Simulation summary

| Crystal | Symmetry | System | Method | Remark | Volume [Å³/atom] | experimental value |
|---|---|---|---|---|---|---|
| Cd2 Co1 Sn1 | P6_3/mmc | - | r²SCAN | - | 19 | - |
| Co1 Pd5 Si3 | Amm2 | - | r²SCAN | - | 14 | - |
| Au1 Na1 | P2_13 | - | r²SCAN | - | 21 | - |
| Se4 Si1 Tl2 Zn1 | I-42m | - | PET-OMat-S (machine-learned potential) | - | 27 | - |
| Mo3 V1 Zr2 | R-3m | - | r²SCAN | - | 18 | - |
| As1 In4 N1 Sb2 | Pm | - | r²SCAN | - | 27 | - |
| RbKZnO2 | I4mm | - | N12 | - | 22 | - |
| Mo5 Sn1 | Cmmm | - | r²SCAN | - | 16 | - |
| InAl4N2P3 | R3m | - | PBEsol | - | 17 | - |
| As1 Bi1 Ca1 Mg2 | P3m1 | - | r²SCAN+rVV10 | - | 26 | - |
| K2NiF4-type Rb2MnF4 | - | - | HSE06 | - | 18 | - |
| Ga1 Mg1 N1 O1 | Pca2_1 | - | HSE06 | - | 12 | - |
| K1 O1 Rb1 | F-43m | - | LAK | - | 24 | - |
| Al3 Mn1 Ni1 Pt1 Zr3 | P-6 | - | mBEEF | - | 16 | - |
| Be1 H1 O5 Pu1 | C2/c | - | r²SCAN | - | 12 | - |
| Au1 Pd12 Sn3 | P4/mmm | - | r²SCAN | - | 16 | - |
| zinc-blende CdSe | F-43m | - | HSE06 | - | 29 | CdSe (P63mc): volume 28.05 Å³/atom (diffraction) |
| In3SnBi | C2/m | - | r²SCAN+rVV10 | - | 28 | - |
| Au2 Ca3 Ge1 | Cmmm | - | r²SCAN | - | 24 | - |
| Ca1 O7 Ti2 Zr1 | C2 | - | r²SCAN | - | 14 | - |
| C2 F4 | P2_1/c | - | HSE06+D3 | doubtful: two programs disagree under rVV10 | 13 | - |
| K1 P3 Zn4 | R-3m | - | r²SCAN+rVV10 | - | 20 | volume 20.19 Å³/atom (200 K, diffraction) |
| Fe4 Mn1 | P-1 | - | PBEsol | - | 11 | - |
| Ag1 Ba1 Pb4 | Cmcm | - | r²SCAN | - | 31 | - |
| Ba1 N2 O2 Sr4 | C2/m | - | PBEsol0 | - | 21 | - |
| monoclinic NaNiO2 | - | (001) in-plane biaxial strain of -0.75% | PBEsol | - | 10 | unstrained NaNiO2 (C2/m): volume 9.98 Å³/atom (diffraction) |
| Bi1 La1 O8 V2 | I-4m2 | - | HSE06 | - | 15 | - |
| Cr1 Ir2 | Fmmm | - | PBEsol | doubtful: it relaxed to a cell whose proportions differ from the given one's by over 8% | 13 | - |
| Ag1 Pt6 Zr1 | Cmmm | chemically ordered, P4/mmm | r²SCAN | - | 16 | - |
| CuIn0.625B0.375Se2 | I-42d | randomly mixed alloy | r²SCAN | - | 21 | - |
| Ga1 Rh1 S3 | Pnma | - | r²SCAN | - | 21 | - |
| ZrRuCoGa | F-43m | - | PBEsol | - | 14 | - |